Simulation summary

With HSE06 + SOC, we obtain for valence-band holes in monoclinic BaAg2SiTe3S (Cm) a thermoelectric power (TEP) at 300 K with doping of 1e+18 per cubic centimetre of 384 μV/K, a thermoelectric power (TEP) at 300 K with doping of 1e+19 per cubic centimetre of 194 μV/K, a thermoelectric power (TEP) at 300 K with doping of 1e+20 per cubic centimetre of 60 μV/K and a thermoelectric power (TEP) at 300 K with doping of 1e+21 per cubic centimetre of 37 μV/K.

With DFT-HSE06, we obtain for orthorhombic Pb3O4 (Pbam) a volume per atom of 17.4 Å3/atom. In experiments on Pb3O4 (P42/mbc), the volume is 18.20 Å³/atom (293 K, diffraction).

With DFT-r2SCAN, we obtain for the (101) surface of Ti3Pd4 (I4/mmm) (9.6 Å film) a work function Φ of 4.08 eV.

Calculations on the potassium niobate–lead hafnate heterointerface on PbHfO3(001) with a dielectric-dependent hybrid + SOC (remark: this method failed a lab check: barrier for electrons) yield a conduction band offset (PbHfO3 relative to KNbO3) of 1.284 eV.

Calculations on triclinic C18H28N4O2S2Si (P-1) with r²SCAN+rVV10 yield a second-order elastic constant C24 of -0.4 GPa, a second-order elastic constant C25 of -1.1 GPa, a second-order elastic constant C26 of 0.5 GPa, a second-order elastic constant C34 of 2.1 GPa, a second-order elastic constant C35 of -1.9 GPa and a second-order elastic constant C36 of -2.1 GPa.

With EAM (force field), we obtain for orthorhombic NiAl (Pmmn) (remark: doubtful: it relaxed to a cell whose proportions differ from the given one's by over 8%) a lowest Γ-point phonon frequency excluding acoustic modes (imaginary reported as negative) of 113.8 1/cm.

Calculations on orthorhombic Cu4SiTe4 (P222_1) with HSEsol yield a net spin moment of 0.00 Bohr magnetons per atom.

Calculations on monoclinic InAl2GaAs2Sb2 (Cm) with PET-MAD-S 1.6 (machine-learned potential) yield a formation enthalpy of -0.34 eV/atom.